Calculated properties

AlRh2Ta (space group No. 123) by HSE06 -> computed VBM–CBM gap 0.00 eV
Y6WO12 (space group R-3), +2% uniaxial strain along [0001] by HSE06 -> computed VBM–CBM gap 4.68 eV
lead sesquioxide (Pb2O3) (space group No. 14) by HSE06, corrected for spin-orbit coupling -> computed VBM–CBM gap 2.05 eV
IrCrCaGe2 (space group No. 119) by HISS -> computed VBM–CBM gap 0.00 eV
Al3Mn4Hf2C3 (space group No. 63) by r²SCAN -> computed VBM–CBM gap 0.00 eV
AlZnRhIr (space group No. 216), -1.6% biaxial strain in the (110) plane by PBEsol -> computed VBM–CBM gap 0.00 eV
Co9YSi4 (space group No. 140) by r²SCAN -> computed VBM–CBM gap 0.00 eV [observed: band gap 0 eV (a metal, no gap)]
InZnCl3 (space group No. 9) by HSE06 -> computed VBM–CBM gap 4.39 eV